Simulation summary

r2SCAN run on scandium arsenide (Sc₅As₂) (C2/c) (remark: the magnetic order is undecided) finished: max. atomic moment = 0.23 Bohr magnetons, μ_0M_s = 0.11 T, magnitude of the spin polarisation P at the Fermi energy = 4 %
r2SCAN+rVV10 run on PdSe₂Br₂ (C2/m) finished: distance to the convex hull = 0.0 meV per atom, cohesive energy = 2.87 eV per atom, density = 5.74 g/cc
r2SCAN run on zirconium copper arsenide (ZrCuAs₂) (P4/nmm) finished: electric field gradient (EFG) V_zz at zirconium nuclei = -0.13 ×10²¹ V/m², (V_xx − V_yy)/V_zz at the Zr site = 0.00, magnitude of C_Q(Zr) = 0.543 MHz, position of the highest-frequency peak in the zirconium NQR spectrum = 0.163 MHz, electric field gradient (EFG) V_zz at copper nuclei = 0.55 ×10²¹ V/m², (V_xx − V_yy)/V_zz at the Cu site = 0.00
r2SCAN+rVV10 run on tetradymite Bi₂Te₂S, -1% uniaxial strain along [11-20] finished: atomic volume = 31.7 Å^3/atom; vs experiment: unstrained Bi2Te2S (R-3m): volume 32.29 Å³/atom (diffraction)
PBEsol run on calcium lanthanum niobium oxide (Ca₂LaNbO₆) (R3) (remark: without LO-TO splitting) finished: highest Γ-point phonon frequency = 713 1/cm
r2SCAN run on interface between Al and AlGaAs₂(001) finished: interfacial energy γ = 0.785 J m⁻²
r2SCAN+U run on strontium copper oxide (Sr₂Cu₃O₅) (Cmmm) finished: total magnetic moment per atom = 0.00 μ_B/atom
r2SCAN run on strontium bismuth vanadium oxide (SrBiVO₅) (P1̄), (102̄) surface finished: surface ionization energy = 6.65 eV
r2SCAN+rVV10 with HSE06 band edges run on R-3m Ti5Al2C3(0001) on I-42d AgAlS2(110) (remark: this method failed a lab check: a barrier's change between two metals on one substrate) finished: electron injection barrier = 0.80 eV, hole injection barrier = 2.39 eV
r2SCAN run on potassium protactinium niobium oxide (K₃PaNb₂O₉) (P3̄m1) finished: distance to the convex hull = 18 meV per atom, cohesive energy = 6.11 eV per atom, density = 5.39 g/cc, heat of formation with spin-orbit effects included = -2.965 eV per atom
r2SCAN+rVV10 shifted to the HSE06 gap run on cesium holmium thulium selenide (Cs₃Ho₂TmSe₆) (C2/m) finished: refractive index at 589 nm normal to the ab plane = 2.36, index of refraction along b at a wavelength of 589 nm = 2.45, index of refraction along a at a wavelength of 589 nm = 2.45
r2SCAN+rVV10 run on P63/m Si3N4(11-20) on I41/a BaMoO4(101) finished: work of interfacial separation = 2.22 J m⁻², shortest interfacial contact distance = 1.63 Å, dipole potential step across the interface = 2.27 eV